Ti₂N [#166] by TPSS → volume per atom 12.4 Å³ per atom; vs measured: Ti2N (I41/amd): volume 12.58 Å³/atom (diffraction)
RbKNpF₆ [#163] by DFT-r2SCAN → formation enthalpy -3.58 eV atom⁻¹
Na2NiSi4O10 [P-1] by r2SCAN+U → Bader volume averaged over Na sites 9.0 Å³, Bader volume averaged over Ni sites 10.9 Å³, Bader volume averaged over Si sites 2.8 Å³, Bader volume averaged over O sites 17.0 Å³
YPbH [#187] by DFT-r2SCAN → H 1s electron count per atom (filled states) 1.2, normalized first moment of the occupied H 1s projected density of states about EF -4.95 eV